hexagonal scandium monotelluride in P63/mmc by r²SCAN+rVV10 → cell volume per atom 25.1 Å³ per atom; vs expt.: volume = 24.71 Å³/atom (293 K, diffraction)
CaTiO3(100)/TiO2(100) (P42/mnm) stack by r²SCAN+rVV10 with HSE06 band edges → valence-band edge of CaTiO3 above that of TiO2 -0.830 eV, conduction-band edge of CaTiO3 above that of TiO2 -0.278 eV